## Ba₂LaBiO₆ (R3̄)
DSH results
calculated bandgap energy: 4.54 eV
lab value: Ba2LaBiO6 (C2/m): band gap 1.6 eV (optical absorption)

## Ca₆SnGeO₂ (Pmma)
DFT-HSE06 results
calculated bandgap energy: 0.47 eV